Simulation summary

compound & symmetry & case & theory & remark & result & experiment \\
\hline
SrCaSi (101) covered by AgAlO2 (11-20) & - & - & r²SCAN+rVV10 & - & separation work 2.08 J m-2; shortest nearest-neighbor distance across the interface 2.23 Å; interface dipole (ID) 0.81 eV & - \\
AgAl3As2Se2 & No. 115 & vacancy on the aluminum sublattice (V_Al), 2f site at (0.5, 0.5, 0.26) & HSE06 & further charges may be stable & (1+/2−) defect level above the top of the valence band 0.77 eV; (1+/2−) defect level below the bottom of the conduction band 1.29 eV; (2−/3−) defect level above the top of the valence band 1.27 eV; (2−/3−) defect level below the bottom of the conduction band 0.80 eV & - \\
Ti-Ta-Au compound Ti2TaAu & No. 123 & - & r²SCAN & - & principal component of the electric field gradient at the titanium site 1.54 ×10²¹ V/m²; electric field gradient asymmetry η at the titanium nucleus 0.00; absolute value of the nuclear quadrupole coupling constant of titanium 9.21 MHz; frequency of the uppermost Ti NQR line 1.97 MHz; principal component of the electric field gradient at the tantalum site 27.0 ×10²¹ V/m²; electric field gradient asymmetry η at the tantalum nucleus 0.00 & - \\
BaYAgTe3 & Cmcm & K on Ba's site, in the growth that favours it most & r²SCAN+rVV10 with HSE06 band edges & - & defect formation energy of the 0 charge state for EF at the valence band edge 0.32 eV; defect formation energy of the -1 charge state for EF at the valence band edge 0.34 eV & - \\
Sr6MgAu & Amm2 & - & r²SCAN & - & total spin magnetization with SOC 0.42 μB per formula unit & - \\
niobium zinc carbide (Nb2ZnC) & No. 194 & - & r²SCAN & - & absolute value of the nuclear quadrupole coupling constant of zinc 24.4 MHz; frequency of the uppermost Zn NQR line 7.31 MHz; principal component of the electric field gradient at the carbon site 0.13 ×10²¹ V/m²; electric field gradient asymmetry η at the carbon nucleus 0.00 & - \\
cesium lithium iron chloride (Cs2LiFeCl6) & No. 225 & - & r²SCAN & not the ground state; doubtful & CBM effective mass 3.65 m0 & - \\
vanadium antimonide (V3Sb4) & No. 12 & - & r²SCAN & - & elastic tensor component C46 12.5 GPa & - \\
titanium oxide (Ti6O) & No. 162 & uniaxial strain ∥ [11-20]: +1% & HISS & - & volume 15.0 Å3/atom & unstrained Ti6O (P-31m): volume 15.43 Å³/atom (diffraction) \\
CdPb2S2Se & No. 8 & biaxial ε∥ = +1%, (001) plane & LC-ωPBE+SOC & - & theoretical VBM–CBM gap 4.88 eV & - \\
Pb-Bi compound PbBi3 & No. 166 & start: r²SCAN & G0W0 from r²SCAN & - & excited-electron lifetime at 2 eV from one-shot GW 8.2 fs; inelastic mean free path (IMFP) of 2 eV electrons from G₀W₀ 10.2 nm; inelastic lifetime τ of 2 eV holes in the G0W0 approximation 10.0 fs; inelastic mean free path (IMFP) of 2 eV holes from G₀W₀ 8.1 nm; inelastic mean free path (IMFP) of 5 eV electrons from G₀W₀ 1.7 nm & - \\
rock-salt CaO & Fm-3m & - & r²SCAN0 & - & net magnetization 0.00 μ_B/atom & - \\
lithium copper actinium fluoride (Li4Cu3AcF12) & No. 204 & - & HSE06 & - & theoretical band gap in one spin channel 6.86 eV & - \\
α-quartz O2Si & - & hydrogen–phosphorus complex (H_i–P_Si) & PBE0 & P_Si–H_i(+2) is lower with its parts further apart & (2+/0) defect level above the top of the valence band 3.60 eV & - \\
Sr2ScGaO5 & Ima2 & Sc vacancy & r²SCAN with HSE06 band edges & - & (2−/3−) defect level above the top of the valence band 1.74 eV; (2−/3−) defect level below the bottom of the conduction band 2.76 eV & - \\
Au2SiTe4Zn & No. 121 & - & r²SCAN+rVV10 & - & heat of formation -0.09 eV per atom & - \\
Ca-Zn compound CaZn12 & No. 139 & - & r²SCAN & - & interband contribution to ε2 at 0.5 eV 111; interband contribution to ε2 at 0.75 eV 75; interband contribution to ε2 at 1 eV 51; interband contribution to ε2 at 1.25 eV 36; interband contribution to ε2 at 1.5 eV 37; interband contribution to ε2 at 2 eV 34 & - \\
orthorhombic Cl3KMg & - & - & r²SCAN & - & principal component of the electric field gradient at the potassium site 0.72 ×10²¹ V/m²; electric field gradient asymmetry η at the potassium nucleus 0.74; absolute value of the nuclear quadrupole coupling constant of potassium 1.04 MHz; frequency of the uppermost K NQR line 0.568 MHz; principal component of the electric field gradient at the magnesium site 0.038 ×10²¹ V/m²; electric field gradient asymmetry η at the magnesium nucleus 0.50 & - \\
palladium copper antimonide (Pd8CuSb2) & No. 71 & - & r²SCAN & - & principal component of the electric field gradient at the copper site 0.77 ×10²¹ V/m²; electric field gradient asymmetry η at the copper nucleus 0.72; absolute value of the nuclear quadrupole coupling constant of copper 4.09 MHz; frequency of the uppermost Cu NQR line 2.21 MHz; principal component of the electric field gradient at the antimony site -2.72 ×10²¹ V/m²; electric field gradient asymmetry η at the antimony nucleus 0.52 & - \\
CrMn3O24P6 & No. 146 & - & r²SCAN+U & - & Pugh's ratio B/G 1.38; speed of sound (longitudinal) 6.76 km s⁻¹; transverse acoustic velocity 4.10 km s⁻¹; Debye-averaged speed of sound 4.53 km s⁻¹; Debye temperature TD 592 K; minimum phonon thermal conductivity 1.6 W/mK & - \\
AtOU & No. 129 & - & r²SCAN+rVV10 & - & valence band edge splitting ΔEv between spin channels 2.68 eV; spin splitting between the conduction band edges 0.31 eV & - \\
Nb(110) on YF3(111) (β-YF3 structure) & - & - & r²SCAN+rVV10 & this method failed a lab check: a work of adhesion's change between two substrates & ideal work of separation (W_sep) 0.93 J m-2; work of adhesion (limited to the metal's work of cohesion) 0.93 J m-2; Young contact angle θY 129 ° & - \\
Cl2I2PbSr & No. 2 & - & rVV10 & - & theoretical density 4.740 g/cm3; mean nearest-neighbor separation 3.027 Å; a-axis lattice constant 6.265 Å; lattice constant b 9.137 Å; lattice parameter c 9.204 Å; ⟨d⟩ from the Sr site to its 5 NNs 3.092 Å & - \\
yttrium manganese tin oxide (Y2MnSnO6) & No. 146 & - & r²SCAN+U & - & net magnetization 0.00 μ_B/atom & - \\